- HfWO4 (P21/c): r2SCAN average volume per atom 12.0 Å^3/atom
- C2 Li2 Mg1 O6 (R-3): r2SCAN+rVV10 average volume per atom 8.9 Å^3/atom
- CsCdBr3 (Pm-3m): PBE average volume per atom 35.4 Å^3/atom; vs experiment: volume = 30.28 Å³/atom (diffraction)
- rhenium monosilicide (Pm-3m): r2SCAN average volume per atom 13.0 Å^3/atom; vs experiment: ReSi (P213): volume = 13.61 Å³/atom (diffraction)
- Au2 Ba1 S2 (I4/mmm): PET-OMat-S (machine-learned potential) average volume per atom 22.9 Å^3/atom; vs experiment: Au2 Ba1 S2 (I41/amd): volume = 26.10 Å³/atom (293 K, diffraction)
- ScAlAs2 (I-42d): HSE06+D3 average volume per atom 24.5 Å^3/atom
- Y(SeO3)F (P21/m): HSE06 average volume per atom 16.8 Å^3/atom
- H2 Li1 Na1 (P4/mmm): MS2 average volume per atom 11.0 Å^3/atom
- NaAuTe4 (P21/c): r2SCAN+rVV10 average volume per atom 31.0 Å^3/atom
- In1 Sb1 Se6 Si2 (R3): rev-vdW-DF2 average volume per atom 25.7 Å^3/atom
- Co3 La2 Mn1 (R-3m): PBE average volume per atom 16.7 Å^3/atom
- Mn1 Ni1 O6 Tl2 (P2_1/m): r2SCAN+U average volume per atom 11.0 Å^3/atom
- zincblende aluminum arsenide, uniaxially strained by +0.5% along [001]: PBE+D3(BJ) average volume per atom 22.9 Å^3/atom; vs experiment: unstrained AlAs (F-43m): volume = 22.67 Å³/atom (diffraction)
- Al2 P1 Sb1 (P-4m2), uniaxially strained by +2.4% along [110]: PET-OMat-S+D3(BJ) (machine-learned potential) average volume per atom 24.5 Å^3/atom
- strontium nitride fluoride (R-3m): r2SCAN average volume per atom 18.8 Å^3/atom
- Zr3WO8 (P1): PBE average volume per atom 11.6 Å^3/atom
- diarsenic pentoxide (C2/c): r2SCAN average volume per atom 11.5 Å^3/atom; vs experiment: As2O5 (P212121): volume = 12.07 Å³/atom (diffraction)
- Ca1 Ga1 I3 (Cmcm): r2SCAN+rVV10 average volume per atom 36.8 Å^3/atom
- F6 Ga1 Lu1 (Fm-3m): r2SCAN average volume per atom 16.1 Å^3/atom
- In4 Se5 Te1 (Pm): r2SCAN+rVV10 average volume per atom 28.6 Å^3/atom
- NaCl-type strontium sulphide: LDA average volume per atom 25.7 Å^3/atom; vs experiment: volume = 27.26 Å³/atom (diffraction)
- Bi3 Sb1 Te3 (R3m): r2SCAN+rVV10 average volume per atom 34.0 Å^3/atom
- Ca1 La1 Li1 Se3 (Imm2): r2SCAN+rVV10 average volume per atom 26.1 Å^3/atom
- Bi (I41/amd): r2SCAN+rVV10 average volume per atom 32.9 Å^3/atom; vs experiment: Bi (R-3m): volume = 35.07 Å³/atom (78 K, diffraction)